compound & space group & case & functional & remark & result & observed \\
\hline
rhombohedral SrAg8In3 & R3m & - & r2SCAN meta-GGA & - & interband ε2 (3 eV) 6.8; interband ε2 (5 eV) 2.9 & - \\
β-Si3N4 & - & oxygen at an interstitial site adjacent to hydrogen at an interstitial site & r2SCAN meta-GGA & the host may rearrange around H_i–O_i(-1) & transition level above valence band (+1/-1) 0.54 eV; transition level above valence band (-1/-3) 4.51 eV & - \\
monoclinic CuPdP2O7 & C2/c & - & r2SCAN+U & - & volume 12.2 Å³ per atom & - \\
PbTe & P63/mmc & - & DFT (PBEsol) & - & volume 33.9 Å³ per atom & PbTe (Fm-3m): volume 33.90 Å³/atom (diffraction) \\